PBEsol gives B2 YZn (at 2 GPa) a cell volume per atom of 21.2 Å^3/atom. Measurements on YZn (Pm-3m) at ambient pressure find a volume of 22.90 Å³/atom (diffraction).

r2SCAN predicts that AsNO (P3_2) has a ρ_calc of 4.410 g/cc, an average nearest-neighbor distance of 1.738 Å, a unit cell dimension a of 4.920 Å, a cell length c of 5.653 Å and an As-site bond length averaged over the 4 nearest neighbours of 1.747 Å.

r2SCAN+rVV10 predicts that BaPdPtBi2 (P2_1/m) has a R(450 nm) of 39 %, a R(550 nm) of 42 %, a R(633 nm) of 49 % and a R(650 nm) of 50 %.

HSE06 predicts that Cu3Ni4ZrO12 (Im-3) has a calculated band gap in one spin channel of 3.07 eV.

r2SCAN predicts that BaZrTeO6 (P-31c) (at 600 K) has a median mean free path of heat carriers of 7.8 nm, a median group speed of heat-conducting phonon modes of 2.5 km/s and a median lifetime of heat-carrying phonons of 3.6 ps.

r2SCAN+rVV10 gives LaYPSe (R3m) (remark: metallic, and in good metals electrons carry most of the heat) a charge-carrier thermal conductivity LσT at 300 K calculated with r²SCAN of 36 W/m-K, a Pugh's ductility index (B/G) of 1.66, a longitudinal elastic wave velocity (v_l) of 5.18 km/s, a shear sound velocity of 2.99 km/s, an average elastic wave velocity v_m of 3.32 km/s, a T_D of 336 K and a κ_ph,min of 0.72 W/m-K.

r2SCAN gives YZrMo4 (F-43m) an intraband plasma frequency of 4.95 eV, a v_F,rms of 4.81 ×10⁵ m/s and an electrical resistivity times electron MFP of 10.7 ×10⁻¹⁶ Ω m².

r2SCAN gives Ca2N2S (C2/c) a spacing between the uppermost valence band and the next one of like spin of 0.11 eV.

r2SCAN+rVV10 predicts that Cs2Rb2CdP2 (R-3m) has an in-plane (ab) hole effective mass of 2.1 m_e and a c-axis hole effective mass of 21 m_e.

HSE06 gives AlZn3 (R-3m) (remark: doubtful: it relaxed to a cell whose proportions differ from the given one's by over 8%) a frequency of the lowest Γ-point optical mode (negative values denote imaginary frequencies) of 80.06 1/cm.

r2SCAN gives NiTi4O10 (I4_1/a) a bulk modulus K of 187 GPa.

r2SCAN gives Cu2O2F (I4/mmm) a heat of formation of -0.86 eV atom⁻¹.

r2SCAN+rVV10 gives Ta2MoSe6 (C2/m) an imaginary part of the dielectric constant due to interband transitions at 3 eV of 8.0 and an imaginary part of the dielectric constant due to interband transitions at 5 eV of 11.

r2SCAN gives Ca3Pd2 (R-3) a unit cell dimension a of 8.918 Å and a cell length c of 16.90 Å. As measured, it has a = 8.939, c = 16.9 Å (hR45).

r2SCAN with independent particles and HSE06's gap, where absorption reaches 1 per μm gives wurtzite GaN (P63mc) a photon energy at which the absorption coefficient reaches 1 μm⁻¹ of 3.23 eV.

r2SCAN+rVV10 gives KF·2H2O (Pmc2_1) (remark: without LO-TO splitting) a maximum zone-center phonon frequency (no LO-TO splitting) of 3592 1/cm.

r2SCAN+rVV10 gives K2NaUSe4 (P2/m) a CBM effective mass of 8.90 m_e.

r2SCAN + spin-orbit coupling gives YAgSn2Se4 (P2/m) (remark: The undoped crystal's own electrons and holes change the coefficient by 10 μV/K or more up to 10¹⁸ per cm³ at 600 K and up to 10¹⁹ at 900 K, and the second set's often at heavier doping and lower temperature too. Those values hang on the gap, and on giving electrons and holes the same relaxation time. r2SCAN usually makes a gap too narrow. HSE06 gives these bands a gap of 0.90 eV) an undoped Seebeck coefficient at 300 K in the density-of-states scattering model of -371 μV K⁻¹ and an undoped Seebeck coefficient at 900 K in the density-of-states scattering model of 82 μV K⁻¹.

r2SCAN predicts that Ti4NbRu (C2/m) has a bulk modulus K of 152 GPa.

r2SCAN gives monazite-type europium(III) phosphate a conduction-band effective mass at 14° from the a axis of 8.0 m_e and an electron m* at 14° relative to the a–b plane normal of 27 m_e.

r2SCAN predicts that DyNiGe2 (Cmcm) has an imaginary part of the dielectric constant due to interband transitions at 0.5 eV of 49, an imaginary part of the dielectric constant due to interband transitions at 0.75 eV of 34, an imaginary part of the dielectric constant due to interband transitions at 1 eV of 23, an imaginary part of the dielectric constant due to interband transitions at 1.25 eV of 22, an imaginary part of the dielectric constant due to interband transitions at 1.5 eV of 18 and an imaginary part of the dielectric constant due to interband transitions at 2 eV of 16.

r2SCAN gives the (100) surface plane of potassium tetraperoxoniobate (K3Nb(O2)4) (I-42m) (remark: may be polar) a surface energy of 0.55 J/m².

r2SCAN+U predicts that CuGa2O4 (P4122) has a main component V_zz of the EFG tensor at Cu of -23.2 ×10²¹ V/m², an asymmetry parameter of the electric field gradient at Cu of 0.03, a Cu quadrupolar coupling magnitude of 123 MHz and a position of the highest-frequency peak in the copper NQR spectrum of 61.7 MHz.

r2SCAN gives Cu2Zn (Cmmm) a width of the hyperbolic frequency range of 0.00 eV and a mean ε2 over 800–2500 nm (interband only, no Drude term) of 15.